LiHg (CsCl type, Pm-3m, Z = 1) by measurement -> unit cell volume 36.43 Å³
Ag2MoO4 (β, cubic spinel, Fd-3m, 56 atoms per cell) by measurement -> unit cell volume 809 Å³
SrLiTa2HO7 (Ama2, Z = 4, 295 K, neutron powder diffraction) by measurement -> unit cell volume 576.2 Å³
BAsH4NO4F (Cc, 48 atoms per cell, 293 K, diffraction) by measurement -> unit cell volume 459.5 Å³
C17H22 (P-1, 78 atoms per cell, 223 K, diffraction) by measurement -> unit cell volume 673.4 Å³
TlF (Pma2, 8 atoms per cell, diffraction) by measurement -> unit cell volume 164.1 Å³
Er (P63/mmc, 2 atoms per cell, 43 K, diffraction) by measurement -> unit cell volume 61.01 Å³
Co(PdTe)2 (Ibam, Z = 4, single crystal, 295 K, single-crystal X-ray diffraction) by measurement -> unit cell volume 366.3 Å³
C4H6S4Tc (C2/m, 60 atoms per cell, 293 K, diffraction) by measurement -> unit cell volume 844.2 Å³
Fe2CoO4 (alloy, Fd-3m, 56 atoms per cell, X-ray diffraction) by measurement -> unit cell volume 588.5 Å³
LaGaO3 (Pnma, Z = 4, diffraction) by measurement -> unit cell volume 234.9 Å³
CoSe (freboldite, P63/mmc, 4 atoms per cell) by measurement -> unit cell volume 59.59 Å³
SrNb2O6 (P21/c, Z = 4, diffraction) by measurement -> unit cell volume 474.5 Å³
YC2 (I4/mmm, Z = 2) by measurement -> unit cell volume 82.75 Å³
BeH2O2 (P212121, Z = 4, 50 K, diffraction) by measurement -> unit cell volume 147.1 Å³
Ti4AlN3 (hexagonal, P63/mmc, Z = 2, 1008 K) by measurement -> unit cell volume 184.6 Å³